FeAs2 (Pnnm): theory against experiment

Entropy at 300 K
- calculated, PET-OMAD-S (machine-learned potential): 80.31 J/(K mol FeAs2)
- calculated, DFT-r2SCAN: 75.48 J/(K mol FeAs2)
- calculated, DFT-PBEsol: 76.05 J/(K mol FeAs2)
- expt.: 80.1 J/(mol K) (standard entropy, 298.15 K, evaluated compilation)
- expt.: 80.06 J/(mol K) (standard entropy, loellingite, 298 K)

Density
- calculated, DFT (LDA): 7.881 g/cm³
- calculated, r2SCAN+rVV10: 7.57 g/cm³
- calculated, DFT-PBEsol: 7.743 g/cm³
- calculated, r2SCANh: 7.68 g/cm³
- calculated, DFT-r2SCAN: 7.59 g/cm³
- calculated, DFT-PBE: 7.442 g/cm³
- expt.: 7.4 g/cm³ (loellingite)
- expt.: 7.476 g/cm³ (loellingite, 299 K, X-ray cell volume)

Heat capacity at 300 K
- calculated, DFT-r2SCAN: 67.92 J/(K mol FeAs2)
- calculated, PET-OMAD-S (machine-learned potential): 68.58 J/(K mol FeAs2)
- calculated, DFT-PBEsol: 67.92 J/(K mol FeAs2)
- expt.: 74.4 J/(mol K) (heat capacity, löllingite, natural mineral)

Band gap
- calculated, GW (G0W0@PBEsol): 0.44 eV
- calculated, SCAN: 0.53 eV
- calculated, LAK: 0.75 eV
- calculated, PBE0: 1.99 eV
- calculated, DFT (LDA): 0.20 eV
- calculated, DFT-HSE06: 1.31 eV
- calculated, B3LYP: 1.70 eV
- calculated, DFT-PBE: 0.28 eV
- calculated, DFT-r2SCAN: 0.51 eV
- calculated, GLLB-SC: 0.55 eV
- calculated, RPBE: 0.28 eV
- calculated, DFT-PBEsol: 0.22 eV
- calculated, GW (G0W0@r2SCAN): 0.49 eV
- calculated, GW (G0W0@PBE): 0.45 eV
- expt.: 0.2 eV (marcasite)
- expt.: 0.22 eV

Volume
- calculated, rev-vdW-DF2: 15.46 Å³/atom
- calculated, DFT-PBEsol: 14.7 Å³/atom
- calculated, RPBE: 15.67 Å³/atom
- calculated, SevenNet-l3i5 (machine-learned potential): 15.39 Å³/atom
- calculated, SevenNet-0 (machine-learned potential): 15.34 Å³/atom
- calculated, DFT-PBE: 15.35 Å³/atom
- calculated, PET-OMat-S (machine-learned potential): 15.31 Å³/atom
- calculated, MACE-MPA-0 (machine-learned potential): 14.88 Å³/atom
- calculated, DFT (LDA): 14.39 Å³/atom
- calculated, DFT-HSE06: 14.72 Å³/atom
- calculated, DFT-r2SCAN: 15 Å³/atom
- calculated, r2SCAN+rVV10: 14.86 Å³/atom
- calculated, vdW-DF: 16.58 Å³/atom
- calculated, WC: 15.04 Å³/atom
- expt.: 15.19 Å³/atom (diffraction)
- expt.: 15.23 Å³/atom (diffraction)
- expt.: 15.24 Å³/atom (diffraction)
- expt.: 15.24 Å³/atom (diffraction)

Formation energy
- calculated, r2SCAN+rVV10: -0.176 eV/atom
- calculated, DFT-PBEsol: -0.351 eV/atom
- calculated, r2SCANh: -0.021 eV/atom
- calculated, BEEF-vdW: -0.19 eV/atom
- calculated, DFT-r2SCAN: -0.134 eV/atom
- calculated, PET-OMat-S (machine-learned potential): -0.248 eV/atom
- calculated, DFT-PBE: -0.266 eV/atom
- calculated, DFT (LDA): -0.323 eV/atom
- calculated, MACE-MPA-0 (machine-learned potential): -0.265 eV/atom
- calculated, SevenNet-0 (machine-learned potential): -0.304 eV/atom
- calculated, DFT-HSE06: -0.021 eV/atom
- expt.: -44 kJ/mol, or -0.152 eV/atom (formation enthalpy, orthorhombic)
- expt.: -86 kJ/mol, or -0.2971 eV/atom (formation enthalpy, powder, high-temperature calorimetry by Stolyarova)